Mg3ZnSeTe3 (Cm, monoclinic), +1.5% (100) biaxial strain, out-of-plane dimension fixed by DFT (PBEsol) → min. optical phonon freq. at Γ (imag. as negative) 40.15 1/cm
V4GaSiC2 (P-6m2, hexagonal) by DFT (PBEsol) → min. optical phonon freq. at Γ (imag. as negative) 113.4 1/cm
Cd2SnO4 (Pbam, orthorhombic), +1.2% isotropic strain within the (100) plane by DFT (PBEsol) → min. optical phonon freq. at Γ (imag. as negative) 73.41 1/cm
Sc2SiGeSe6 (R3, rhombohedral), -1.5% isotropic strain within the (0001) plane by rVV10 → min. optical phonon freq. at Γ (imag. as negative) 75.26 1/cm
AgInSe2 (R-3m, rhombohedral) by r2SCAN meta-GGA → min. optical phonon freq. at Γ (imag. as negative) 34.39 1/cm
Sc3Pt2Al (Immm, orthorhombic), -3% isotropic strain within the (001) plane by r2SCAN meta-GGA → min. optical phonon freq. at Γ (imag. as negative) 64.26 1/cm
MgZn2Cl6 (C2/m, monoclinic) by rVV10 → min. optical phonon freq. at Γ (imag. as negative) 57.35 1/cm
InBPAs (Pmm2, orthorhombic) by HSE06 hybrid DFT → min. optical phonon freq. at Γ (imag. as negative) 30.13 1/cm
greenockite (CdS), uniaxially strained by +1% along [0001] by r2SCAN meta-GGA → min. optical phonon freq. at Γ (imag. as negative) 42.63 1/cm, mean high-frequency relative permittivity 5.409, mean long-wavelength refractive index 2.326; vs measured: unstrained CdS (P63mc): refractive index = 2.6 (single crystal, at luminescence light); unstrained CdS (wurtzite, P63mc): electronic permittivity = 5.2 (averaged)
NbMnCoPt (Pmmm, orthorhombic) by DFT (PBEsol) → min. optical phonon freq. at Γ (imag. as negative) 148.5 1/cm
CsCaSb (P4/nmm) by r2SCAN meta-GGA → min. optical phonon freq. at Γ (imag. as negative) 42.93 1/cm, lattice thermal conductivity (κ_xx + κ_yy + κ_zz)/3 at 300 K 1.402 W/(m·K), phonon thermal conductivity κ_ph in the plane normal to c at 300 K 1.738 W/(m·K), κ_L,c(300 K) 0.730 W/(m·K), mean phonon thermal conductivity κ_ph at 300 K, excluding phonon-isotope scattering 1.419 W/(m·K)
spinel Ge3N4, 2.5 GPa by DFT (PBEsol) → min. optical phonon freq. at Γ (imag. as negative) 150.4 1/cm, mean high-frequency relative permittivity 6.840, mean long-wavelength refractive index 2.615, birefringence Δn (n_e − n_o) 0.000; vs measured: Ge3N4 (Fd-3m) at ambient pressure: refractive index = 2.4 (Brillouin scattering combined with laser ultrasonics)
Pb4Ga4GeS12 (P-421c), +2.4% biaxial strain in the (001) plane by HSE06 hybrid DFT → min. optical phonon freq. at Γ (imag. as negative) 24.71 1/cm
Ga3Al2N5 (I-4m2, tetragonal) by DFT (PBEsol) → min. optical phonon freq. at Γ (imag. as negative) 135.8 1/cm
Rh2CuZn3 (Cmmm, orthorhombic) by r2SCAN meta-GGA → min. optical phonon freq. at Γ (imag. as negative) 80.71 1/cm
TiHfS3Se (P3m1, trigonal) by rVV10 → min. optical phonon freq. at Γ (imag. as negative) 26.65 1/cm
W3S8O (Cmmm), at 8 GPa by HSE06 hybrid DFT → min. optical phonon freq. at Γ (imag. as negative) -487.2 1/cm
BaSrCa3Te5 (Cm, monoclinic) by r2SCAN meta-GGA → min. optical phonon freq. at Γ (imag. as negative) 54.74 1/cm
Mg2CdSnS4 (R3m) by PET-MAD-S 1.6 (machine-learned potential) → min. optical phonon freq. at Γ (imag. as negative) 55.39 1/cm
Li3YSc2S3Te3 (P31m, trigonal), +1.6% isotropic strain within the (10-10) plane by DFT (PBEsol) → min. optical phonon freq. at Γ (imag. as negative) 60.82 1/cm
Ga4Al3P3Sb4 (R3m, rhombohedral), sheared by +6.75% between the [0001] and [1-100] axes by SevenNet-l3i5 (machine-learned potential) → min. optical phonon freq. at Γ (imag. as negative) 29.13 1/cm
BiSb3P4Se4 (P1, triclinic), cell parameters taken from BiSb3P4S4 by r²SCAN+D3(BJ) → min. optical phonon freq. at Γ (imag. as negative) 22.60 1/cm
LaCo2Ge2 (I4/mmm) by r2SCAN meta-GGA → min. optical phonon freq. at Γ (imag. as negative) 128.6 1/cm
ZrReS4 (Cm, monoclinic) by rVV10 → min. optical phonon freq. at Γ (imag. as negative) 117.8 1/cm
CaAs2 (P21/m, monoclinic) by r2SCAN meta-GGA (remark: doubtful: differences from other cells or methods may come from unequal k-meshes, smearings or other settings) → min. optical phonon freq. at Γ (imag. as negative) 74.18 1/cm
GdTeSe2O (P4/nmm, tetragonal), cell parameters taken from LaTeSe2O by r2SCAN meta-GGA → min. optical phonon freq. at Γ (imag. as negative) 32.73 1/cm
AgCuIn2Te4 (I-42m, tetragonal), -2% isotropic strain within the (001) plane by r2SCAN meta-GGA → min. optical phonon freq. at Γ (imag. as negative) 36.06 1/cm
BiInF4 (C2/c, monoclinic) by r2SCAN meta-GGA → min. optical phonon freq. at Γ (imag. as negative) -88.22 1/cm
Ga4As2PSb (I-4) by GFN1-xTB (tight binding) → min. optical phonon freq. at Γ (imag. as negative) 55.38 1/cm
B2Al4P5As (P3m1, trigonal), +0.75% isotropic strain within the (0001) plane by CHGNet 0.3.0 (machine-learned potential) → min. optical phonon freq. at Γ (imag. as negative) 23.82 1/cm
Ni2B (I4/mcm, tetragonal), uniaxially strained by -1.2% along [001] by DFT (PBEsol) → min. optical phonon freq. at Γ (imag. as negative) 164.3 1/cm
MoSi2-type Au2Al (I4/mmm, tetragonal), +1% (001) biaxial strain, out-of-plane dimension fixed by HSE06 hybrid DFT → min. optical phonon freq. at Γ (imag. as negative) 82.35 1/cm